DFT results

CaTi(BO$_{3}$)$_{2}$ (space group R$\bar{3}$) by an optimally tuned hybrid → theoretical bandgap energy 6.03 eV
modderite (cobalt arsenide) by DFT (PBEsol) → theoretical bandgap energy 0.00 eV [experiment: band gap = 0 eV (metallic, no gap)]
rock-salt KBr (space group Fm-3m) by HSE06@PBE → theoretical bandgap energy 5.59 eV [experiment: band gap = 7.5 eV (rock-salt, approximate)]
AlSeCl$_{7}$ (space group R3m) by HSE06 hybrid DFT → theoretical bandgap energy 3.67 eV